the (101) indium monotelluride-I surface (film 8.3 angstroms in thickness) was studied in DFT (PBE), where its VBM depth below vacuum equals 4.47 eV. Within DFT-LDA, the (110) HZO surface in I4₁/a (film 3.6 angstroms in thickness) is found to have a VBM depth below vacuum of 6.50 eV. Within DFT-LDA, a 2D sheet of antimony selenide in Pnma (2-layer slab) is found to have a VBM depth below vacuum of 5.11 eV. When Sb2Se3 (orthorhombic, Pbnm setting, Pnma) is measured, the surface ionisation energy is 5.13 eV ((100) face, XPS valence band edge and secondary electron cut-off). Within rSCAN, a sheet of Ti2N2ClBr in R3m (3 layers) (remark: doubtful) is found to have a VBM depth below vacuum of 5.41 eV. Within RPBE, a sheet of Zn2PBr (two layers, turned 180°, Br over P) (remark: doubtful) is found to have a VBM depth below vacuum of 4.21 eV. A 2D sheet of HfZrS₄ in C2/m (2-layer slab) was studied in optB88-vdW, where its VBM depth below vacuum equals 6.70 eV. The (001) surface of wulfenite (PbMoO4) in I41/a (12.3 Å film) was studied in r2SCAN+rVV10, where its VBM depth below vacuum equals 7.20 eV. Within r2SCANh, the (110) Sc₂AlN₃ surface in I4/mmm (film 8.8 angstroms in thickness) is found to have a VBM depth below vacuum of 4.11 eV. Within DFT (PBEsol), the (001) Ruddlesden-Popper strontium orthotitanate surface (film 6.3 angstroms in thickness) is found to have a VBM depth below vacuum of 4.07 eV. the (112̄0) RbLaCl₄ surface in R3̄m (film 5.1 angstroms in thickness) was studied in DFT (PBE), where its VBM depth below vacuum equals 7.01 eV. Within DFT (PBEsol), a 2D sheet of InGa₃S₄ (remark: doubtful) is found to have a VBM depth below vacuum of 6.37 eV. Within HSE06@PBE, the (11-20) surface of ilmenite-type LiNbO3 in R-3 (5.2 Å film) is found to have a VBM depth below vacuum of 8.30 eV.